Calculations on paramelaconite (Cu$_4$O$_3$) with MACE-MPA-0 (machine-learned potential) (remark: without LO-TO splitting) yield a maximum zone-center phonon frequency (no LO-TO splitting) of 569 cm-1. Experiment gives Cu4O3 (I41/amd) a highest zone-centre phonon of 651 cm⁻¹ (film, micro-Raman).